- Mg2Pd5SnSi2 [P4/mbm]: r²SCAN palladium 4d density of states at the Fermi energy per eV per palladium atom 0.19, tin 5s density of states at the Fermi energy per eV per tin atom 0.069, tin 5p density of states at the Fermi energy per eV per tin atom 0.39, silicon 3p density of states at the Fermi energy per eV per silicon atom 0.43
- MoAgK₂Br₆ [R3̄m]: r²SCAN+U+rVV10 net magnetic moment μ 0.00 μ_B/atom
- Mn5Ni [P63/mmc]: r²SCAN (remark: doubtful) net magnetic moment μ 0.69 μ_B/atom
- Ag₃Zn [Pm3̄m]: PET-OMAD-S (machine-learned potential) frequency of the lowest Γ-point optical mode (negative values denote imaginary frequencies) 106.6 cm⁻¹
- TbPtGe [Pnma]: r²SCAN E_form -1.24 eV/atom
- Mg₂PbS₃ [P3m1]: MACE-MPA-0 (machine-learned potential) E_form -1.03 eV/atom
- CuMoO4 [P-1]: r²SCAN mh* (27° from b) 2.3 m_0, hole effective mass at 44° from the normal to the ab plane 5.8 m_0, mh at 44° to [001] 22 m_0
- Zn3SeTe2 [Imm2]: PBEsol (remark: doubtful) static k value 11.3
- MoPrO₄Br [P1̄]: r²SCAN first-neighbor distance r(Mo–O) 1.74 angstrom, first-neighbor distance r(Pr–O) 2.42 angstrom, first-neighbor distance r(Pr–Br) 3.00 angstrom
- Si₁₋ₓGeₓ (x = 0.65625)/Si₁₋ₓGeₓ (x = 0.96875), (110) orientation, at the in-plane lattice constant of Si₀.₆₂₅Ge₀.₃₇₅: HSE06 + spin-orbit coupling conduction band offset (second layer relative to the first layer) 0.0664 eV, valence band offset (first layer relative to the second layer) -0.331 eV, calculated band gap of the first layer 0.811 eV, calculated band gap of the second layer 0.546 eV
- NiTaB [Cmcm]: r²SCAN mean atomic volume 11.0 Å³/atom
- Ga₂Pd₃ [I4/mmm]: LAK (remark: doubtful: it includes the strain energy of another functional's geometry) E_form -0.49 eV/atom
- Cs2PuF6 [P-3m1]: r²SCAN shifted to the HSE06 gap n(E ⊥ c) at 589 nm 1.54, n (E ∥ c, λ = 589 nm) 1.51
- MoOs3 [P63/mmc]: r²SCAN Im ε_inter at ħω = 3 eV 43, Im ε_inter at ħω = 5 eV 18
- KMgF₃(100) [Pm3̄m]/Rb₂CaH₄(001) [I4/mmm] interface: r²SCAN+rVV10 with HSE06 band edges valence band offset (film relative to the substrate) -3.89 eV, conduction band offset (film relative to the substrate) 1.48 eV
- MoMgLa₂O₆ [P1̄]: HSE06 calculated electronic band gap 1.79 eV
- C16H30Si2 [P-1], at 1 GPa: r²SCAN+D3(BJ) mean atomic volume 8.2 Å³/atom; vs lab value: C16H30Si2 (P-1) at ambient pressure: volume 9.78 Å³/atom (178 K, diffraction)
- Rh₂Ni₃ [Immm]: r²SCAN + spin-orbit coupling magneto-crystalline anisotropy energy density K_MCA 2.59 MJ/m³, MAE 0.20 meV per magnetic atom, anisotropy field Ba 7.4 T, magnetic hardness parameter 2.05, theoretical limit of the magnetic energy product (BH)_max 154 kJ/m³, spin-only saturation magnetization μ₀M_s 0.88 T
- Zn₂CuSrF₈ [Cmmm]: r²SCAN first-neighbor distance r(Cu–F) 1.94 angstrom, first-neighbor distance r(Zn–F) 2.02 angstrom, first-neighbor distance r(Sr–F) 2.35 angstrom
- stannite CdCu₂SiTe₄ [I4̄2m], at 300 K: r²SCAN+rVV10 κL,a 5.4 W m-1 K-1, lattice thermal conductivity along the b axis 5.4 W m-1 K-1, c-axis phonon thermal conductivity kph 4.2 W m-1 K-1
- RuNdSi₂ [P2₁/m]: r²SCAN mean atomic volume 18.5 Å³/atom; vs lab value: volume 18.17 Å³/atom (diffraction)
- TlSmW2O8 [C2/c]: r²SCAN stiffness coefficient c46 -13.7 GPa
- L12 TiNi3 [Pm-3m]: PET-OMat-S (machine-learned potential) E_form -0.47 eV/atom; vs lab value: TiNi3 (P63/mmc): formation enthalpy -175 kJ/mol, or -0.454 eV/atom (solution calorimetry in liquid Al)
- InPd₂Si [Pmmn]: r²SCAN electric field gradient (EFG) Vzz at palladium nuclei 4.39 ×10²¹ V/m², asymmetry parameter of the electric field gradient at Pd 0.79, magnitude of the Pd quadrupole coupling constant 70.1 MHz, frequency of the uppermost Pd NQR line 19.2 MHz, electric field gradient (EFG) Vzz at indium nuclei -5.96 ×10²¹ V/m², asymmetry parameter of the electric field gradient at In 0.14